Simulation summary

ordered Sn0.1Si0.3Ge0.6 [Cm, #8] was studied in DD-PBE0, where its calculated min. direct gap equals 0.808 eV.
Within r²SCAN0, gamma′-gallium(II) selenide [R-3m, #166] is found to have a calculated min. direct gap of 2.591 eV. Experiment gives GaSe (2H epsilon layered hexagonal, P-6m2) a smallest direct gap of 2.02 eV (300 K, optical absorption).